crystal  symmetry  system  method  result  lab value
monoclinic CaLa₄Fe  P2₁/m, monoclinic  -  DFT (r2SCAN)  shortest La–Fe bond length 2.74 Å; shortest Ca–La bond length 3.76 Å  -
rhombohedral TlHoTe₂  R3̄m, rhombohedral  -  r2SCAN+rVV10  heat of formation -1.23 eV atom⁻¹  -
monoclinic PtS₂  C2/m, monoclinic  -  rev-vdW-DF2  V/N 19.3 Å^3/atom  PtS2 (P-3m1): volume = 18.26 Å³/atom (diffraction)
tetragonal LaScGe  I4/mmm, tetragonal  -  DFT (r2SCAN)  pressure derivative of the highest mode frequency 3.9 cm-1/GPa; γi of the highest-frequency mode 1.03; minimum phonon Gruneisen parameter with a low-frequency cutoff of 50 cm-1 0.6; bulk modulus 65 GPa  -
rhombohedral Sr₄PdO₆  R3̄c, rhombohedral  hole carriers  r2SCAN + spin-orbit coupling  thermoelectric power at 900 K and a carrier density of 1e+18 cm⁻³ 796 μV/K; thermoelectric power at 900 K and a carrier density of 1e+19 cm⁻³ 598 μV/K; thermoelectric power at 900 K and a carrier density of 1e+20 cm⁻³ 401 μV/K; thermoelectric power at 900 K and a carrier density of 1e+21 cm⁻³ 212 μV/K  -
tetragonal HgCd₄Ga₂Se₈  I4̄m2, tetragonal  temperature: 300, mass of: Hg, mass: 112.4  Boltzmann equation in r2SCAN+rVV10, with Hg's mass set to 112.4  relative coherence contribution to the lattice thermal conductivity at 300 K (BTE, r2SCAN, one element's mass changed) 6.07 %; four-phonon contribution to the total scattering rate of heat-carrying phonons at 300 K with one element's mass modified (BTE, r2SCAN) 21.5 %; mean free path above which phonons carry half of the heat at 300 K (Boltzmann transport equation, r²SCAN, altered mass for one element) 61.4 nm; κL along a at 300 K (BTE, r2SCAN, one element's mass modified) 1.93 W m⁻¹ K⁻¹; b-axis lattice thermal conductivity at 300 K (BTE, r2SCAN) with the atomic mass of one element changed 1.93 W m⁻¹ K⁻¹; κL along c at 300 K (r2SCAN BTE, mass of one atomic species changed) 2.41 W m⁻¹ K⁻¹  -
(001) tetragonal Li₂Sr₃ surface  P4₂/mnm, tetragonal  terminated by a half layer of Sr, with Li beneath  DFT (r2SCAN)  direction-averaged surface stress (tensile positive) 0.1 N/m  -
cubic Zn₂Pt₂O₇  Fd3̄m, cubic  -  DFT (r2SCAN)  λ_dip (reflectance) 560 nm; reflectance at the dip minimum 13 %  -